Crystal	Space group	System	observed	Functional	Result
N1 Ti6	P-31m, no. 162	biaxial ε_∥ = +0.5%, (0001) plane	-	r2SCAN	lowest zone-center optical phonon frequency (negative if imaginary) 172.3 cm-1
Sc6 Se5 Te1	C2/m, no. 12	-	-	r2SCAN	number of 3d electrons per scandium atom in filled states 2.0; E_F-referenced center of mass of the occupied Sc 3d partial DOS -3.13 eV; number of 5s electrons per tellurium atom in filled states 1.7; E_F-referenced center of mass of the occupied Te 5s partial DOS -12.90 eV; number of 5p electrons per tellurium atom in filled states 4.7; E_F-referenced center of mass of the occupied Te 5p partial DOS -4.38 eV
K1 S1 Se1 Y1	R3m, no. 160	-	-	r2SCAN+rVV10	energy above the convex hull 5 meV per atom; atomisation energy per atom 4.89 eV/atom; mass density 3.68 g/cm3
Ca2 Ge3 Ir4 Sb1	P-4m2, no. 115	-	-	r2SCAN	ρλ along the worst axis 31.2 ×10⁻¹⁶ Ω m²
Ag2 Cs2 S4 U1	C2/m, no. 12	-	-	r2SCAN+rVV10 shifted to the HSE06 gap	theoretical onset energy in excess of the band gap E_g 0.27 eV; direct optical absorption onset E_onset at 10 μm⁻¹ 3.10 eV; 589 nm absorption coefficient due to k-conserving transitions 0.00 per μm; photovoltaic efficiency limit of a 0.5 μm film from direct optical transitions 11.5 %
Cr3 Ga1 S5	P1, no. 1	-	-	r2SCAN	energy above the convex hull 80 meV per atom; atomisation energy per atom 4.01 eV/atom; mass density 3.74 g/cm3
As1 Cl1 Ni2 O4	I4_1/amd, no. 141	-	-	r2SCAN+U	B_0 131 GPa
LiIrIn2	Fm-3m	-	volume 16.88 Å³/atom (diffraction)	MS2	V/N 16.7 Å³ per atom
Sc6CrTe2	P-62m	-	-	r2SCAN	orbital-resolved DOS at E_F for Sc 3d (eV⁻¹ per Sc atom) 0.77; orbital-resolved DOS at E_F for Cr 3d (eV⁻¹ per Cr atom) 0.36; orbital-resolved DOS at E_F for Te 5s (eV⁻¹ per Te atom) 0.006; orbital-resolved DOS at E_F for Te 5p (eV⁻¹ per Te atom) 0.053
LaScIn2N4	Cmmm	-	-	HSE06	lowest zone-center optical phonon frequency (negative if imaginary) -73.51 cm-1
BeS	P63mc	-	-	r2SCAN	polaronic electron mass 0.66 m_e
YCrO3(001) with a Pt(110) overlayer	-	-	-	r2SCAN+rVV10	shortest interatomic distance across the interface 1.99 angstrom; interfacial dipole 0.762 eV